At the r²SCAN+rVV10 level, orthorhombic gallium(III) selenide (Ga2Se3) shows an isochoric heat capacity (50 K) of 42.5 J/(mol K), an isochoric heat capacity (100 K) of 80.5 J/(mol K), an isochoric heat capacity (200 K) of 109.5 J/(mol K), an isochoric heat capacity (298 K) of 117.5 J/(mol K), an isochoric heat capacity (600 K) of 123.0 J/(mol K) and an isochoric heat capacity (1000 K) of 124.0 J/(mol K). Experimentally, Ga2Se3 (cubic zinc blende with disordered cation vacancies, F-43m) has a heat capacity of 120.6 J/(mol K) (powder, 298 K, Tian-Calvet and relaxation calorimetry).
According to r2SCAN meta-GGA, zinc selenite (ZnSeO3) (space group P2_1/c, no. 14) has an isochoric heat capacity (50 K) of 22.0 J/(mol K), an isochoric heat capacity (100 K) of 48.0 J/(mol K), an isochoric heat capacity (200 K) of 79.0 J/(mol K), an isochoric heat capacity (298 K) of 96.0 J/(mol K), an isochoric heat capacity (600 K) of 115.0 J/(mol K) and an isochoric heat capacity (1000 K) of 121.0 J/(mol K).
According to r²SCAN+rVV10, ordered Hg0.25Cd0.75Te (space group I-42m, no. 121) has an isochoric heat capacity (50 K) of 27.6 J/(mol K), an isochoric heat capacity (100 K) of 41.4 J/(mol K), an isochoric heat capacity (200 K) of 47.4 J/(mol K), an isochoric heat capacity (298 K) of 48.8 J/(mol K), an isochoric heat capacity (600 K) of 49.6 J/(mol K) and an isochoric heat capacity (1000 K) of 49.8 J/(mol K).
According to r²SCAN+U, Y2MnCrO6 (space group P2_1/c, no. 14) has an isochoric heat capacity (50 K) of 20 J/(mol K), an isochoric heat capacity (100 K) of 68 J/(mol K), an isochoric heat capacity (200 K) of 150 J/(mol K), an isochoric heat capacity (298 K) of 193 J/(mol K), an isochoric heat capacity (600 K) of 233 J/(mol K) and an isochoric heat capacity (1000 K) of 243 J/(mol K).
At the r2SCAN meta-GGA level, Ag2Mg3F8 (space group C2/m, no. 12) shows an isochoric heat capacity (50 K) of 60 J/(mol K), an isochoric heat capacity (100 K) of 133 J/(mol K), an isochoric heat capacity (200 K) of 233 J/(mol K), an isochoric heat capacity (298 K) of 274 J/(mol K), an isochoric heat capacity (600 K) of 311 J/(mol K) and an isochoric heat capacity (1000 K) of 318 J/(mol K).
According to r2SCAN meta-GGA, Ba2RhO4 (space group I4_1/acd, no. 142) has an isochoric heat capacity (50 K) of 35.7 J/(mol K), an isochoric heat capacity (100 K) of 81.9 J/(mol K), an isochoric heat capacity (200 K) of 130.9 J/(mol K), an isochoric heat capacity (298 K) of 151.2 J/(mol K), an isochoric heat capacity (600 K) of 168.0 J/(mol K) and an isochoric heat capacity (1000 K) of 172.2 J/(mol K).
According to r²SCAN+U, Ni2Mo3O8 (space group P6_3mc, no. 186) has an isochoric heat capacity (50 K) of 22 J/(mol K), an isochoric heat capacity (100 K) of 78 J/(mol K), an isochoric heat capacity (200 K) of 179 J/(mol K), an isochoric heat capacity (298 K) of 237 J/(mol K), an isochoric heat capacity (600 K) of 296 J/(mol K) and an isochoric heat capacity (1000 K) of 313 J/(mol K).
According to r²SCAN+rVV10, monoclinic cesium tin chloride (CsSnCl3) has an isochoric heat capacity (50 K) of 66.5 J/(mol K), an isochoric heat capacity (100 K) of 98.5 J/(mol K), an isochoric heat capacity (200 K) of 116.0 J/(mol K), an isochoric heat capacity (298 K) of 120.5 J/(mol K), an isochoric heat capacity (600 K) of 123.5 J/(mol K) and an isochoric heat capacity (1000 K) of 124.5 J/(mol K).
According to r2SCAN meta-GGA, ordered RuSb0.5As1.5 (space group Pm, no. 6) has an isochoric heat capacity (50 K) of 13.5 J/(mol K), an isochoric heat capacity (100 K) of 41.1 J/(mol K), an isochoric heat capacity (200 K) of 63.3 J/(mol K), an isochoric heat capacity (298 K) of 69.3 J/(mol K), an isochoric heat capacity (600 K) of 73.5 J/(mol K) and an isochoric heat capacity (1000 K) of 74.4 J/(mol K).
At the r2SCAN meta-GGA level, ScNbNi2Sn2 (space group R3m, no. 160) shows an isochoric heat capacity (50 K) of 30.6 J/(mol K), an isochoric heat capacity (100 K) of 85.8 J/(mol K), an isochoric heat capacity (200 K) of 127.8 J/(mol K), an isochoric heat capacity (298 K) of 139.2 J/(mol K), an isochoric heat capacity (600 K) of 147.0 J/(mol K) and an isochoric heat capacity (1000 K) of 148.8 J/(mol K).
At the r2SCAN meta-GGA level, TlMoO2(PO4) (space group Fddd) shows an isochoric heat capacity (50 K) of 45.9 J/(mol K), an isochoric heat capacity (100 K) of 81.0 J/(mol K), an isochoric heat capacity (200 K) of 128.7 J/(mol K), an isochoric heat capacity (298 K) of 157.5 J/(mol K), an isochoric heat capacity (600 K) of 198.0 J/(mol K) and an isochoric heat capacity (1000 K) of 214.2 J/(mol K).
According to r2SCAN meta-GGA, Mn11Pd21 (space group P4/mmm) has an isochoric heat capacity (50 K) of 243 J/(mol K), an isochoric heat capacity (100 K) of 547 J/(mol K), an isochoric heat capacity (200 K) of 720 J/(mol K), an isochoric heat capacity (298 K) of 762 J/(mol K), an isochoric heat capacity (600 K) of 790 J/(mol K) and an isochoric heat capacity (1000 K) of 794 J/(mol K).
According to r2SCAN meta-GGA, Fe3SnGe (space group R-3m, no. 166) has an isochoric heat capacity (50 K) of 29.5 J/(mol K), an isochoric heat capacity (100 K) of 75.5 J/(mol K), an isochoric heat capacity (200 K) of 108.5 J/(mol K), an isochoric heat capacity (298 K) of 117.0 J/(mol K), an isochoric heat capacity (600 K) of 122.5 J/(mol K) and an isochoric heat capacity (1000 K) of 124.0 J/(mol K).
At the r²SCAN+U level, CrSnSbO6 (space group P42nm) shows an isochoric heat capacity (50 K) of 14.4 J/(mol K), an isochoric heat capacity (100 K) of 53.1 J/(mol K), an isochoric heat capacity (200 K) of 120.6 J/(mol K), an isochoric heat capacity (298 K) of 160.2 J/(mol K), an isochoric heat capacity (600 K) of 204.3 J/(mol K) and an isochoric heat capacity (1000 K) of 216.9 J/(mol K).
According to r2SCAN meta-GGA, zinc-blende BeSe (space group F-43m) has an isochoric heat capacity (50 K) of 7.2 J/(mol K), an isochoric heat capacity (100 K) of 18.0 J/(mol K), an isochoric heat capacity (200 K) of 32.0 J/(mol K), an isochoric heat capacity (298 K) of 39.4 J/(mol K), an isochoric heat capacity (600 K) of 46.8 J/(mol K) and an isochoric heat capacity (1000 K) of 48.8 J/(mol K).
At the r2SCAN meta-GGA level, FeNi5 (space group Cmmm, no. 65) shows an isochoric heat capacity (50 K) of 19.2 J/(mol K), an isochoric heat capacity (100 K) of 73.8 J/(mol K), an isochoric heat capacity (200 K) of 123.0 J/(mol K), an isochoric heat capacity (298 K) of 136.8 J/(mol K), an isochoric heat capacity (600 K) of 146.4 J/(mol K) and an isochoric heat capacity (1000 K) of 148.2 J/(mol K).